In experiments on LaSb2 (Cmce), the formation enthalpy is -276 kJ/mol (300 K, direct-reaction isoperibol calorimetry). According to r2SCAN+rVV10, LaSb2 (lanthanum antimonide) [Cmce, #64] has a formation energy of -1.04 eV per atom.
According to DFT-r2SCAN, Ba3SrHf4O12 (barium strontium hafnium oxide) [Amm2, #38] (+3.6% biaxial (001) strain at constant perpendicular cell length) (remark: doubtful) has a lowest optical phonon at the zone centre (negative if imaginary) of -47.37 cm⁻¹, a mean electronic relative permittivity of 4.250 and a long-wavelength refractive index (mean over directions) of 2.062.
According to r2SCAN with hybrid band edges, a film of a-Ga0.5Si0.5O1.5N0.17 on GaN (remark: a learned potential made the glass; this method failed a lab check: barrier for electrons) has an electron barrier of 2.058 eV.
At the r2SCAN with HSE06 band edges level, the point defect Mg_Nb in Mg2NbN3 (magnesium niobium nitride) [C2/c, #15] shows an emission width at 300 K (electron capture at charge -2) of 0.47 eV.
According to DFT-r2SCAN, the (1 1 0) surface of jeppeite (K2Ti6O13) has a surface energy of 0.80 J/m².
According to r2SCAN+rVV10, the point defect H_O (site 3 of 3) in NaFeSe2O8 [C2/m, #12] (1 out of 24) has a net spin moment of the cell of 14 μB and a largest spin moment on one atom of 3.943 μB.
According to r2SCAN+rVV10, a chemically disordered alloy of Cd0.629Mg0.371Te [F-43m, #216] has a mixing energy of 2.1 meV/atom, an interaction parameter of 0.018 eV per shared site, a density of 5.04 g/cm³ and a volume above Vegard's law of -0.1 %.
According to optB88-vdW, AlB2-type MgB2 [P6/mmm, #191] has a density of states within about 0.2 eV of the Fermi level of 0.235 states/eV per atom and a mean Fermi velocity of 8.141 10⁵ m/s.
At the DFT-r2SCAN level, intermetallic WFe3 [Immm, #71] shows a theoretical band gap with spin-orbit coupling of 0.00 eV.
At the r2SCAN + SOC level, holes in the valence band of SrCu2GeSe4 [Ama2, #40] (remark: The undoped crystal's own electrons and holes change the coefficient by 10 μV/K or more up to 10¹⁹ per cm³ at 900 K, and the second set's often at heavier doping and lower temperature too. Those values hang on the gap, and on giving electrons and holes the same relaxation time. r2SCAN usually makes a gap too narrow. HSE06 gives these bands a gap of 1.70 eV) shows a Seebeck coefficient at 300 K (doping 1e+18 per cm³) of 561 μV/K, a Seebeck coefficient at 300 K (doping 1e+19 per cm³) of 364 μV/K, a Seebeck coefficient at 300 K (doping 1e+20 per cm³) of 176 μV/K and a Seebeck coefficient at 300 K (doping 1e+21 per cm³) of 57 μV/K.
At the r2SCAN+rVV10 level, amorphous tantalum gallium bismuth oxide (Ta0.69Ga0.26Bi0.05O2.19) (remark: a learned potential made the glass; this method failed its lab check; its conductivities tend to be low) shows a Allen-Feldman thermal conductivity (100 K) of 0.347 W/(m K), a Allen-Feldman thermal conductivity (150 K) of 0.463 W/(m K), a Allen-Feldman thermal conductivity (200 K) of 0.547 W/(m K), a Allen-Feldman thermal conductivity (250 K) of 0.609 W/(m K), a Allen-Feldman thermal conductivity (400 K) of 0.715 W/(m K) and a Allen-Feldman thermal conductivity (500 K) of 0.751 W/(m K).
According to r2SCAN shifted to the HSE06 gap, Na2Ni2PaS4 [C2/m] has a theoretical onset above band gap of 0.03 eV, an onset of direct absorption at 10 per μm of 0.93 eV, a direct absorption at 589 nm of 20 per μm and an efficiency of an ideal solar cell 0.5 μm thick by direct absorption of 27.9 %.